Simulation summary

PBEsol+DMFT predicts that hexagonal SrRuZn (No. 187) has an electronic heat capacity coefficient of 9.183 mJ/(mol K²).
PBEsol+DMFT predicts that tetragonal V₃S₂ (No. 139) (under an applied pressure of 1.5 GPa) has an electronic heat capacity coefficient of 8.900 mJ/(mol K²).
PBEsol+DMFT predicts that CuNi2InSb (P3m1) has an electronic heat capacity coefficient of 4.990 mJ/(mol K²).
PBEsol+DMFT gives TiNb2Mo (Fm-3m) an electronic heat capacity coefficient of 17.000 mJ/(mol K²).
PBEsol+DMFT predicts that TaMoSe2Te2 (P3m1) (-1.6% biaxial strain in the (0001) plane) has an electronic heat capacity coefficient of 11.052 mJ/(mol K²).
PBEsol+DMFT gives L21-Ni₂TiAl an electronic heat capacity coefficient of 9.936 mJ/(mol K²). When it is measured, the Sommerfeld coefficient is 13.368 mJ/(mol K²) (Heusler).
PBEsol+DMFT predicts that rhombohedral HfTa₂NbC₃ (No. 160) has an electronic heat capacity coefficient of 13.979 mJ/(mol K²).
PBEsol+DMFT predicts that TaNbSi (Fmmm) has an electronic heat capacity coefficient of 3.885 mJ/(mol K²).
PBEsol+DMFT predicts that trigonal RuAg₃Co₂ (No. 156) (with the lattice vectors of RuNi₃Co₂) has an electronic heat capacity coefficient of 30.738 mJ/(mol K²).
PBEsol+DMFT gives tetragonal LaTiNiAs₂ (No. 119) (with the lattice vectors of SrTiNiAs₂) an electronic heat capacity coefficient of 13.450 mJ/(mol K²).
PBEsol+DMFT gives HfZrCo4 (F-43m) an electronic heat capacity coefficient of 27.696 mJ/(mol K²).
PBEsol+DMFT predicts that Co2B (I4/mcm) has an electronic heat capacity coefficient of 32.91 mJ/(mol K²). When Co2B (I4/mcm) is measured, the Sommerfeld coefficient is 13.401 mJ/(mol K²).
PBEsol+DMFT gives orthorhombic Co₄CuAgAl₂ (No. 65) (+4.5% biaxial (001) strain at constant perpendicular cell length) an electronic heat capacity coefficient of 169.44 mJ/(mol K²).
PBEsol+DMFT predicts that trigonal NbPt₄Se₈Te₂ (No. 156) has an electronic heat capacity coefficient of 18.53 mJ/(mol K²).
PBEsol+DMFT gives orthorhombic MoAu₂ (No. 63) an electronic heat capacity coefficient of 7.692 mJ/(mol K²).
PBEsol+DMFT gives Ti3Zn2Cd (Cmmm) an electronic heat capacity coefficient of 28.302 mJ/(mol K²).
PBEsol+DMFT gives tetragonal AlCo₂Ni (No. 123) an electronic heat capacity coefficient of 40.84 mJ/(mol K²).
PBEsol+DMFT gives PdCoO₂ delafossite an electronic heat capacity coefficient of 1.396 mJ/(mol K²). Experiment gives it a Sommerfeld coefficient of 1.28 mJ/(mol K²).
PBEsol+DMFT predicts that rhombohedral NbZrCN (No. 160) has an electronic heat capacity coefficient of 3.492 mJ/(mol K²).
PBEsol+DMFT gives monoclinic RuCu₈ (No. 12) an electronic heat capacity coefficient of 17.667 mJ/(mol K²).
PBEsol+DMFT gives Ni6CoPt (P-6m2) an electronic heat capacity coefficient of 183.84 mJ/(mol K²).
PBEsol+DMFT gives LaAuCo2 (R3m) an electronic heat capacity coefficient of 69.60 mJ/(mol K²).
PBEsol+DMFT predicts that arsenopyrite-type rhodium diantimonide (RhSb2) has an electronic heat capacity coefficient of 0.267 mJ/(mol K²).
PBEsol+DMFT predicts that FeGaSi (C2/m) has an electronic heat capacity coefficient of 8.652 mJ/(mol K²).
PBEsol+DMFT predicts that V3W5 (Im-3m) has an electronic heat capacity coefficient of 10.480 mJ/(mol K²).
PBEsol+DMFT predicts that a (101̄0) slab of Nb₄V₂C₃ (~9 Å slab cut parallel to the {11-20} planes of the hexagonal parent structure) has an electronic heat capacity coefficient of 17.442 mJ/(mol K²).
PBEsol+DMFT predicts that a (0001) film of Ru2IrO6 (about 8 Å thick ({111} on the underlying cubic axes), with S for the outermost O) has an electronic heat capacity coefficient of 23.103 mJ/(mol K²).
PBEsol+DMFT gives the (11-20) surface of PtNi2Si4 (R-3m) (3.7 Å film) an electronic heat capacity coefficient of 13.342 mJ/(mol K²).
PBEsol+DMFT gives B2 iron monosilicide (FeSi) (biaxially strained by +1% in the (001) plane) an electronic heat capacity coefficient of 1.730 mJ/(mol K²). As measured, FeSi (cubic, P213) has a Sommerfeld coefficient of 5.1 mJ/(mol K²) (linear term below 0.1 K, from defect-induced carriers).
PBEsol+DMFT gives orthorhombic TiMo₂Co (No. 44) an electronic heat capacity coefficient of 23.044 mJ/(mol K²).
PBEsol+DMFT predicts that MgRuGa (Pmmm) has an electronic heat capacity coefficient of 4.302 mJ/(mol K²).
PBEsol+DMFT gives rhombohedral Ti₂RhC (No. 166) an electronic heat capacity coefficient of 7.224 mJ/(mol K²).